Calculated properties

r²SCAN+rVV10 run on Si52C23N25 glass (ρ = 2.590 g/cm³) (remark: a learned potential made the glass; this method failed its lab check; its conductivities tend to be low) finished: kAF (T = 100 K) = 0.473 W/m-K, kAF (T = 150 K) = 0.733 W/m-K, kAF (T = 200 K) = 0.918 W/m-K, kAF (T = 250 K) = 1.05 W/m-K, kAF (T = 400 K) = 1.25 W/m-K, kAF (T = 500 K) = 1.32 W/m-K
DFT-PBEsol run on HPN2 (space group P2_12_12_1), (100) surface, 9.3 Å slab finished: CBM depth below vacuum = 3.61 eV
r²SCAN+rVV10 run on ScSe5 (space group Cmcm) finished: shear modulus G = 9.7 GPa, modulus of elasticity = 26.1 GPa, Poisson ratio = 0.35, density ρ = 4.73 g/cm^3, K = 24.9 GPa, universal elastic anisotropy index = 7.5
DFT (r2SCAN) run on SrPt2Si (space group P6222) finished: Sr 4d partial density of states at the Fermi level per eV per Sr atom = 0.23, Pt 5d partial density of states at the Fermi level per eV per Pt atom = 0.20, Si 3p partial density of states at the Fermi level per eV per Si atom = 0.39
r²SCAN with HSE06 band edges run on Bi3Al5O12 (space group Ia-3d), Cr on Al's site, site 24d at 0.38 0 0.25 (remark: further charges may be stable) finished: luminescence band width at 300 K for capture of a hole by the defect with charge 0 = 0.75 eV
hybrid DFT (HSE06) run on chalcopyrite AgGaSe2 finished: calculated smallest valence-to-conduction band separation at the same k-point = 1.40 eV, calculated band-gap energy (incl. SOC) = 1.35 eV [experiment: band gap 1.8 eV, band gap 1.83 eV]
DFT (r2SCAN) run on HfNbIr2 (space group P4/mmm) finished: volume-normalized absorption cross section of a small nanosphere in water (400–700 nm) = 9.1 μm²/μm³, volume-normalized absorption cross section of a small nanosphere in water (700–1350 nm) = 6.6 μm²/μm³
DFT (r2SCAN) run on Y2Ni2Si3 (space group Cmcm) finished: Im ε_inter at ħω = 3 eV = 13, Im ε_inter at ħω = 5 eV = 10
r²SCAN+U run on La3Fe2Cr2CmO12 (space group Pmm2) finished: size of the spin moment per iron atom with spin-orbit interaction included = 3.90 μB, size of the spin moment per chromium atom with spin-orbit interaction included = 2.34 μB, size of the spin moment μS per curium atom with spin-orbit interaction included = 6.35 μB
DFT (r2SCAN) run on Cs3SO4Br (space group P-43m) (remark: doubtful) finished: hole effective mass (harmonic mean over directions) = 7.758 m_0
rev-vdW-DF2 run on Sr2CaYMg8Pt4 (space group Cm) (remark: doubtful: it includes the strain energy of another functional's geometry) finished: formation energy per atom = -0.60 eV/atom
hybrid DFT (HSE06) run on Cu2SnBr6 (space group R-3) finished: formation energy per atom = -0.62 eV/atom
DFT (r2SCAN) run on HfZrInC (space group R3m) finished: Hf 5d partial density of states at the Fermi level per eV per Hf atom = 0.27, Zr 4d partial density of states at the Fermi level per eV per Zr atom = 0.39, In 5s partial density of states at the Fermi level per eV per In atom = 0.034, In 5p partial density of states at the Fermi level per eV per In atom = 0.13, C 2p partial density of states at the Fermi level per eV per C atom = 0.031
spin-polarised G0W0 from r²SCAN (with PBEsol+U's spin-orbit coupling added) run on MgMnO3 (space group R-3), start: r²SCAN finished: G0W0 quasiparticle band gap including spin-orbit coupling (r2SCAN starting point) = 3.73 eV, splitting between majority- and minority-spin CBMs in r²SCAN-based G0W0 with spin-orbit interaction = 0.07 eV, energy of the lowest unoccupied d level above the conduction band minimum (G0W0 on r2SCAN, with SOC) = 0.00 eV
DFT (r2SCAN) run on 5M martensite Ni2MnGa finished: bulk modulus B0 = 168 GPa [experiment: Ni2MnGa (Fm-3m): bulk modulus 133 GPa]
r²SCAN+rVV10 with HSE06 band edges run on Pnma Sn2S3 (001)/R-3m Bi2Te3 (0001) heterostructure finished: hole barrier from Sn2S3 into Bi2Te3 = -0.0438 eV, electron barrier from Bi2Te3 into Sn2S3 = 0.918 eV
r²SCAN shifted to the HSE06 gap run on Y4N2SeS2 (space group C2/m) finished: calculated onset–gap separation (E_onset − E_gap) = 1.03 eV, direct absorption edge (α = 10 μm⁻¹) = 3.54 eV, direct optical absorption coefficient α at λ = 589 nm = 0.00 per μm, ideal solar conversion efficiency of a 0.5 micron thick PV cell without phonon-assisted absorption = 4.3 %
DFT (r2SCAN) run on GaSn (space group Pmmn) finished: calculated band-gap energy (incl. SOC) = 0.00 eV
DFT (r2SCAN) run on MgNbCo2 (space group P4/mmm) finished: mean Bader atomic volume of magnesium = 5.8 Å³, mean Bader atomic volume of niobium = 14.2 Å³, mean Bader atomic volume of cobalt = 19.4 Å³
DFT (r2SCAN) run on Zr3Mo2Co2Si2 (space group P2_1/m) finished: formation energy per atom = -0.43 eV/atom
PET-OMat-S (machine-learned potential) run on ScRhNiSn (space group F-43m) finished: lowest optical phonon frequency at Γ (imaginary shown as negative) = 98.25 cm-1
DFT (r2SCAN) run on ScMnRh6 (space group P4/mmm) finished: 3d orbital population per Sc atom (occupied states) = 1.8, mean energy of the filled scandium 3d states measured from the Fermi level = -2.55 eV, 3d orbital population per Mn atom (occupied states) = 5.5, mean energy of the filled manganese 3d states measured from the Fermi level = -2.81 eV, 4d orbital population per Rh atom (occupied states) = 8.3, mean energy of the filled rhodium 4d states measured from the Fermi level = -2.65 eV
N12 run on Mn2Cu9Sb (space group P4/mmm), cell parameters taken from Mn2Ni9Sb finished: average DOS within approximately ±0.4 eV of the Fermi level = 0.633 states/eV per atom, electron spin polarization in an energy window around EF = -51.46 %, max. atomic spin moment ms = 3.204 μB
DFT (r2SCAN) run on Sr2MgPt3Si4 (space group P-4m2) finished: width of the hyperbolic region = 0.00 eV, mean ε2 over 800–2500 nm (interband only, no Drude term) = 30